Simulation summary

| compound | space group | method | result | experimental value |
|---|---|---|---|---|
| LiAuZn$_2$ | #225 | DFT-r2SCAN | shear modulus G 28 GPa; modulus of elasticity in tension 76 GPa | - |
| VFe2AlB4 | Pmmm | DFT-r2SCAN | shear modulus G 179 GPa; modulus of elasticity in tension 431 GPa; Poisson's ratio σ 0.20; volumetric mass density 5.63 g cm⁻³; bulk modulus (K) 240 GPa; universal anisotropy index A^U 0.09 | - |
| Sr$_3$Au$_8$ | #71 | DFT-r2SCAN | shear modulus G 15.3 GPa; modulus of elasticity in tension 42.5 GPa; Poisson's ratio σ 0.39; volumetric mass density 11.4 g cm⁻³; bulk modulus (K) 55.3 GPa; universal anisotropy index A^U 0.92 | - |
| SnGeO$_3$ | #148 | r2SCAN+rVV10 | shear modulus G 34.0 GPa; modulus of elasticity in tension 82.5 GPa; Poisson's ratio σ 0.21; volumetric mass density 5.44 g cm⁻³; bulk modulus (K) 25.7 GPa; universal anisotropy index A^U 6.2 | - |
| KNaS | #62 | DFT-r2SCAN | shear modulus G 17 GPa; modulus of elasticity in tension 42 GPa | - |
| TiTaB$_3$ | #63 | DFT-r2SCAN | shear modulus G 245 GPa; modulus of elasticity in tension 568 GPa; Poisson's ratio σ 0.16; volumetric mass density 9.02 g cm⁻³; bulk modulus (K) 278 GPa; universal anisotropy index A^U 0.09 | - |
| ZrNb$_3$Zn$_8$ | #156 | DFT-r2SCAN | shear modulus G 81.7 GPa; modulus of elasticity in tension 205 GPa; Poisson's ratio σ 0.26; volumetric mass density 8.13 g cm⁻³; bulk modulus (K) 141 GPa; universal anisotropy index A^U 0.03 | - |
| CaTiO$_3$ | #148 | DFT-r2SCAN | shear modulus G 65.9 GPa; modulus of elasticity in tension 173 GPa; Poisson's ratio σ 0.31; volumetric mass density 3.73 g cm⁻³; bulk modulus (K) 148 GPa; universal anisotropy index A^U 0.85 | CaTiO3 (Pnma): density = 4.1 g/cm³ (293 K); CaTiO3 (orthorhombic perovskite, Pnma): bulk modulus = 181 GPa (300 K, high-pressure XRD equation of state); CaTiO3 (perovskite, Pnma): shear modulus = 104 GPa (isotropic aggregate), Poisson's ratio = 0.25 |